Q: What does r²SCAN+rVV10 give for Pb3S2Br2 (#166)?
A: The average volume per atom is 29.8 Å^3/atom.

Task: estimate the r²SCAN result for CaMgAg4 (#65).
Answer: average volume per atom 20.9 Å^3/atom

Task: estimate the r²SCAN result for boron nitride (BN) (#186).
Answer: average volume per atom 11.3 Å^3/atom
Experimentally, BN (F-43m) has a volume of 5.91 Å³/atom (diffraction).

Q: What does r²SCAN give for CsCo2S2 (#139)?
A: The average volume per atom is 20.8 Å^3/atom.

Task: estimate the r²SCAN result for Be11C4N2 (#186).
Answer: average volume per atom 6.8 Å^3/atom

Q: What does r²SCAN give for LiSn2S4 (C2/m)?
A: The average volume per atom is 21.9 Å^3/atom.

Task: estimate the PBEsol result for LaCo2NiB2 (Cmmm).
Answer: average volume per atom 11.2 Å^3/atom

Q: What does PET-OMAD-S+D3(BJ) (machine-learned potential) give for CdZnS2 (P-4m2) (+2.4% biaxial strain in the (001) plane)?
A: The average volume per atom is 21.5 Å^3/atom.

Task: estimate the GFN1-xTB (tight binding) result for cubic gallium monoarsenide.
Answer: average volume per atom 24.1 Å^3/atom
Measurements on it find a volume of 22.59 Å³/atom (diffraction).

Task: estimate the r²SCAN result for CaPtSi (#14).
Answer: average volume per atom 19.9 Å^3/atom

Task: estimate the GFN1-xTB (tight binding) result for palladium (Pd) (#225) (-1.2% axial strain in the [001] direction).
Answer: average volume per atom 15.8 Å^3/atom
Experiment gives unstrained Pd (Fm-3m) a volume of 14.75 Å³/atom (diffraction).

Task: estimate the r²SCAN+rVV10 result for La2Os4Be4I (#139).
Answer: average volume per atom 17.8 Å^3/atom

Q: What does r²SCAN+rVV10 give for RbKSe (#62)?
A: The average volume per atom is 35.1 Å^3/atom.

Task: estimate the r²SCAN result for W2CSi (P-6m2).
Answer: average volume per atom 12.5 Å^3/atom

Q: What does r²SCAN give for Sc3Os3BeSi2 (#189)?
A: The average volume per atom is 14.8 Å^3/atom.

Task: estimate the EAM (force field) result for Pt6Ag5Au (I4/mmm).
Answer: average volume per atom 15.8 Å^3/atom

Task: estimate the PBEsol result for ScInN2 (P3m1).
Answer: average volume per atom 14.7 Å^3/atom

Task: estimate the r²SCAN+D4 result for NH4PCl4 (#4).
Answer: average volume per atom 18.1 Å^3/atom

Q: What does r²SCAN give for Mn2ZrW2I14 (#1)?
A: The average volume per atom is 38.2 Å^3/atom.

Q: What does r²SCAN give for ScNi2H6 (#193) (without spin polarization)?
A: The average volume per atom is 6.9 Å^3/atom.

Task: estimate the PBEsol result for zinc germanium dinitride (ZnGeN2) (#166) (-3.6% equibiaxial strain in (0001)).
Answer: average volume per atom 9.0 Å^3/atom
When unstrained ZnGeN2 (Pna21) is measured, the volume is 11.40 Å³/atom (diffraction).

Q: What does r²SCAN+U give for La2CrO2Br4 (#11)?
A: The average volume per atom is 26.4 Å^3/atom.

Q: What does r²SCAN give for smirnite (Bi2O2(TeO3))?
A: The average volume per atom is 16.8 Å^3/atom.
In the lab, it shows a volume of 16.48 Å³/atom (diffraction).

Q: What does r²SCAN give for Mo (Im-3m)?
A: The average volume per atom is 15.6 Å^3/atom.
Measurements on it find a volume of 15.58 Å³/atom (diffraction).